DFT results

PBEsol ΔSCF, scaled to measurement run on LaOI [P4/nmm] finished: energy of the first 4f→5d absorption band of Ce³⁺ = 3.31 eV, Ce³⁺ 5d–4f emission energy = 3.11 eV
PBEsol ΔSCF, scaled to measurement run on vaterite-type YBO3 [C2/c] finished: energy of the first 4f→5d absorption band of Ce³⁺ = 3.48 eV, Ce³⁺ 5d–4f emission energy = 3.34 eV